Computed values

r2SCAN predicts that the P 2p core level of FO12P3Sr5 (space group P63/m) (reference: CoP, in space group 62) has a VBM-referenced binding energy (BE) of 130.59 eV, a core-level shift (CLS) of 1.09 eV, an initial-state shift of -1.77 eV and a final-state relaxation component of ΔBE of 2.85 eV.

r2SCAN predicts that the (110) face of OsZr3 (space group I-42m) has a surface energy of 1.73 J/m².

mBEEF gives CCrFe2Sn (space group P4/mmm) a mean density of states in a window of roughly ±0.4 eV centred on E_F of 0.665 states/eV per atom, a near-E_F spin polarization of -24.69 % and a max. atomic spin moment m_s of 2.623 Bohr magnetons.

r²SCAN+rVV10 predicts that ordered Rb1.5Na0.5TlCl3 (space group C2/m) has a hole band mass in a direction inclined at 11° to [100] of 2.9 m_0, a hole mass along the b-axis of 4.5 m_0 and an effective mass of holes at 11° to the ab-plane normal of 15 m_0.

G0W0+BSE predicts that O8SSeTe2 (space group Cm) has a binding energy of the lowest Q = 0 exciton of 0.498 eV, an optical gap (lowest bright exciton) of 4.369 eV and a RI at 589 nm (incl. excitons) of 2.217.

r2SCAN gives CN2Ta2V4 (space group C2) a density of 9.697 g/cc, a mean nearest-neighbour distance of 2.016 Å, a unit-cell parameter a of 5.048 Å, a unit cell dimension b of 8.803 Å, a length of lattice vector c of 4.671 Å and a cell angle beta (conventional cell) of 91.83 degrees.

r²SCAN+rVV10 predicts that a Sr (111) coating on LiNbO3 (11−20) (remark: this method failed its lab check) has a work of separation (WoS) of 1.58 J/m², a work of adhesion (capped at twice the metal surface energy) of 0.86 J/m² and a θ_c of 0 degrees.

r²SCAN + spin-orbit coupling predicts that electron transport in chalcopyrite CdGeP2 has a S (900 K, doping 1e+18 cm⁻³) of -543 μV K⁻¹, a S (900 K, doping 1e+19 cm⁻³) of -364 μV K⁻¹, a S (900 K, doping 1e+20 cm⁻³) of -242 μV K⁻¹ and a S (900 K, doping 1e+21 cm⁻³) of -125 μV K⁻¹.

r²SCAN+rVV10 predicts that Li2MgSiSe4 (space group I-42m) has a net spin moment of 0.00 μB/atom.

r2SCAN predicts that AlO4V (space group P63mc) has an E(VB) − E(VB−1) of 0.00 eV.

r2SCAN predicts that Pd4Sn4Sr (space group I4/m) has a 4d-projected local density of states at the Fermi level per eV per strontium atom of 0.29, a 4d-projected local density of states at the Fermi level per eV per palladium atom of 0.080, a 5s-projected local density of states at the Fermi level per eV per tin atom of 0.046 and a 5p-projected local density of states at the Fermi level per eV per tin atom of 0.16.

r²SCAN+rVV10 predicts that amorphous Ge46S49Te5 (remark: a learned potential made the glass; its conductivities tend to be high) has an amorphous limit of thermal conductivity (Cahill–Pohl) at 300 K of 0.43 W/m-K, a Cahill-Pohl minimum thermal conductivity at high temperature of 0.44 W/m-K, a P-wave velocity V_P of 3.18 km s⁻¹ and a shear sound velocity of 1.80 km s⁻¹.

r2SCAN gives BaSrPdPt (space group Amm2) a g(E_F) of 0.094 per eV per atom.

r2SCAN gives La2MgSe5Zn (space group Cmc21) a highest polar LO phonon frequency of 264 cm-1.

r²SCAN+rVV10 shifted to the HSE06 gap gives Mg4MnSe5 (space group Cm) a direct-transition absorption onset at α = 1 × 10⁴ cm⁻¹ of 3.49 eV, a calculated energy difference ΔE (absorption onset minus band gap) of 0.06 eV, a direct-transition absorption onset at α = 10 × 10⁴ cm⁻¹ of 3.92 eV, a 589 nm absorption coefficient due to k-conserving transitions of 0.00 per μm and an ideal solar cell efficiency for a 0.5 μm thick absorber with direct absorption only of 1.3 %.

r²SCAN, at 300 K with vibrations gives AgInS2 (space group R-3m) a mean atomic volume at T = 300 K (r²SCAN, lattice vibrations included) of 20.35 Å3/atom. In experiments on it, the volume is 19.76 Å³/atom (diffraction).

r²SCAN+rVV10 predicts that C24H24N2O2 (space group P-1) has a calculated E_g^dir of 1.24 eV.

HSE06 predicts that ordered Cd0.2Zn0.8Te0.8S0.2 (space group Imm2) has a calculated energy band gap of 2.02 eV.

r2SCAN gives Ba2N2Si (space group Cmce) a vibrational free energy at 50 K of 47 meV/atom, a vibrational free energy at 100 K of 43 meV/atom, a vibrational free energy at 200 K of 24 meV/atom, a vibrational free energy at 298 K of -3 meV/atom, a vibrational free energy at 600 K of -128 meV/atom and a vibrational free energy at 1000 K of -350 meV/atom.

PBEsol predicts that ordered Al0.5In0.5P0.25As0.75 (space group C2/m) (+2.4% biaxial strain in the (001) plane) (remark: without LO-TO splitting) has a highest Γ-point phonon frequency of 250 cm-1.

rev-vdW-DF2 predicts that Y2SeI2 (space group R-3m) has a calculated energy band gap of 0.00 eV.

PBEsol gives Pt3V (space group P63/mmc) (spins alternating (0001) planes) a volume per atom of 14.4 Å3/atom. As measured, Pt3V (Pm-3m) has a volume of 14.59 Å³/atom (diffraction).

PBEsol predicts that a neutral K interstitial in Rb2KYF6 (space group P21/c) (40-atom cell) has a largest host-atom relaxation distance of 1.395 Å.

r2SCAN gives Na2O6TiU (space group P21/c) an incompressibility of 114 GPa.

r²SCAN+rVV10 with HSE06 band edges gives a bilayer with PtSe2 on top of WS2 (remark: this method failed a lab check: barrier for holes) a valence-band edge of the bottom layer above that of the top layer of 0.006 eV.

r²SCAN with HSE06 band edges predicts that Br on Se's site in SrCuSeF (space group P4/nmm) has an E(+1/−1) - E_VBM of 2.04 eV and an E_CBM - E(+1/−1) of 0.45 eV.

Boltzmann equation in PET-MAD, on a structure that the potential relaxed and DFT didn't predicts that Be2Se3Zn (space group I-4m2) (temperature: 300, grain: 20) has an average lattice thermal conductivity at 300 K from the Boltzmann transport equation with a machine-learned potential of 26.60 W/m-K, a largest principal value of the lattice thermal conductivity tensor at 300 K (machine learning interatomic potential, phonon BTE) of 31.11 W/m-K, a lowest directional lattice thermal conductivity at 300 K from the Boltzmann transport equation with a machine-learning interatomic potential of 17.57 W/m-K, a highest-to-lowest directional ratio of lattice thermal conductivity κ_l at 300 K obtained by solving the BTE with a machine learning potential (MLP) of 1.77, a κ_L,avg (300 K, isotopically pure, BTE, MLIP) of 30.13 W/m-K and an avg. phonon linewidth/frequency (300 K, BTE, ML potential) of 0.52 %.

SOGGA gives rock-salt InN (space group Fm-3m) (-0.8% biaxial strain in the (110) plane) a lowest q = 0 optical phonon frequency ν_opt (minus sign if imaginary) of 287.2 cm-1.

r2SCAN gives B6Mg4O12Se (space group I-43m) an average net Bader charge per Mg atom of 1.74 e, an average net Bader charge per B atom of 2.45 e, an average net Bader charge per O atom of -1.67 e and an average net Bader charge per Se atom of -1.62 e.

r²SCAN+rVV10 predicts that ScTe4Ti (space group P2/m) has a ħω_p of 3.34 eV, a root-mean-square Fermi velocity of 6.12 ×10⁵ m/s, an electrical resistivity times electron MFP of 28.6 ×10⁻¹⁶ Ω m², a smallest intraband plasma frequency of 2.62 eV, a highest plasma frequency ω_p in any direction of 3.73 eV and a ρλ product along the best axis of 22.9 ×10⁻¹⁶ Ω m².

r2SCAN predicts that B2CaO6Zr (space group R-3) has a formation energy from the elements of -3.17 eV per atom.

r²SCAN+rVV10 predicts that C14H14BrNO3 (space group P-1) has an average net Bader charge per C atom of 0.28 e, an average net Bader charge per H atom of 0.09 e, an average net Bader charge per O atom of -1.21 e, an average net Bader charge per N atom of -1.33 e and an average net Bader charge per Br atom of -0.21 e.